First-principles data

Cs2MnCdBr6 (P-6m2) (2 + 2 superlattice) was studied in PET-OMat-S (machine-learned potential) (remark: not the ground state), where its E_f equals -1.40 eV per atom.

Within GGA-PBEsol, L21 Co2TiAl is found to have an E_f of -0.64 eV per atom. When it is measured, the formation enthalpy is -220 kJ/mol (powder, 298 K, high-temperature direct synthesis calorimetry).

Within GGA-PBEsol, Ti3MoZn2 (#65) is found to have an E_f of -0.22 eV per atom.

Si8Sb6As8Te9 (#149) was studied in r2SCAN+D4, where its E_f equals -0.11 eV per atom.

Within GGA-PBEsol, wurtzite-stannite ZnCu2SiS4 is found to have an E_f of -0.60 eV per atom.

Er5Sc2Pd2Sn2 (#44) (no spin) was studied in r²SCAN, where its E_f equals -0.64 eV per atom.

LaIr2O6 (#162) was studied in r²SCAN, where its E_f equals -1.66 eV per atom.

CaEu2(BO3)2 (#12) was studied in r²SCAN, where its E_f equals -3.06 eV per atom.

Within GGA-PBEsol, Fe3Co3Ni (#107) is found to have an E_f of 0.02 eV per atom.

Within r²SCAN, Ti6VMnC8 (P2/m) is found to have an E_f of -0.78 eV per atom.

Within HSE, InZnRhO4 (#74) is found to have an E_f of -1.35 eV per atom.

NaSrAsO4 (Pnma) was studied in r²SCAN, where its E_f equals -2.28 eV per atom.